When BaSc2O4 (C2/c) is calculated with an estimate of Ce³⁺'s light (r2SCAN+U ΔSCF and a learned potential's force constants, scaled to measurement), the est. Ce(III) 5d-to-4f transition energy in emission is 2.90 eV.

We ran an estimate of Ce³⁺'s light (r2SCAN+U ΔSCF and a learned potential's force constants, scaled to measurement) on tetragonal La3Si6N11 (P4bm) (site: La1) and found that its est. Ce(III) 5d-to-4f transition energy in emission is 2.37 eV.

When cubic Rb2NaYCl6 (Fm-3m) is calculated with an estimate of Ce³⁺'s light (r2SCAN+U ΔSCF and a learned potential's force constants, scaled to measurement), the est. Ce(III) 5d-to-4f transition energy in emission is 3.45 eV.

When cubic Cs2KLuH6 (Fm-3m) is calculated with an estimate of Ce³⁺'s light (PBEsol ΔSCF and a learned potential's force constants, scaled to measurement), the est. Ce(III) 5d-to-4f transition energy in emission is 2.01 eV.

We ran an estimate of Ce³⁺'s light (r2SCAN+U ΔSCF and a learned potential's force constants, scaled to measurement) on monoclinic CaAl2O4 (P2_1/m) and found that its est. Ce(III) 5d-to-4f transition energy in emission is 3.03 eV.